Calculated properties

CsHgBr3 (Pm-3m) was studied in PET-OMat-S (machine-learned potential), where its formation energy per atom equals -1.12 eV per atom.
PbLaYO2 (C2/m) was studied in r²SCAN+rVV10, where its atomic volume equals 21.9 Å³/atom.
Ru₃Sn₃As₄ (Im3̄m) was studied in r2SCAN meta-GGA, where its atomic volume equals 18.2 Å³/atom.
Within r²SCAN+rVV10, CaZn₂As₂ (P3̄m1) is found to have an atomic volume of 20.5 Å³/atom. Experimentally, it has a volume of 21.03 Å³/atom (diffraction).
antifluorite Na₂Se (+1% biaxial strain parallel to (001)) was studied in PBE+D3(BJ), where its theoretical band gap equals 1.98 eV.
Within r2SCAN meta-GGA, ScTiH₄ (P4/mmm) is found to have a magnetic moment of 0.00 μB/atom.
rock-salt PbTe (+2.25% biaxial strain parallel to (001), zero out-of-plane strain) was studied in DFT (PBEsol), where its average distance from each atom to its closest neighbor equals 3.221 Å, its distance from tellurium to the closest atom in its first coordination shell equals 3.221 Å and its distance from tellurium to the furthest atom in its first coordination sphere equals 3.294 Å.
double perovskite Ba₂MgWO₆ (Fm3̄m) was studied in DFT (PBEsol), where its lattice constant a equals 8.088 Å, its volumetric mass density equals 7.266 g/cc, its average distance from each atom to its closest neighbor equals 2.137 Å, its distance from barium to the closest atom in its first coordination shell equals 2.861 Å and its distance from barium to the furthest atom in its first coordination sphere equals 2.861 Å. In experiments on it, a = 8.134 Å (295 K, X-ray diffraction).
Within DFT (PBE), Sr₂Sc₂B₄O₁₁ (P1̄) is found to have a magnetic moment of 0.00 μB/atom.
Within HSE06 with spin-orbit coupling, PbZn2PI3 (Amm2) is found to have an Eg^dir − Eg (HSE06+SOC) of 0.74 eV and a valley splitting at the valence band maximum (HSE06) of 21 meV.
Within revPBE+D3(BJ), B3 ZnO (at p = 6 GPa) is found to have a theoretical band gap of 0.85 eV. In experiments on ZnO (zinc blende, F-43m) at ambient pressure, the band gap is 3.27 eV.
LaMgCuP₂ (P3m1) was studied in r2SCAN meta-GGA, where its atomic volume equals 20.6 Å³/atom.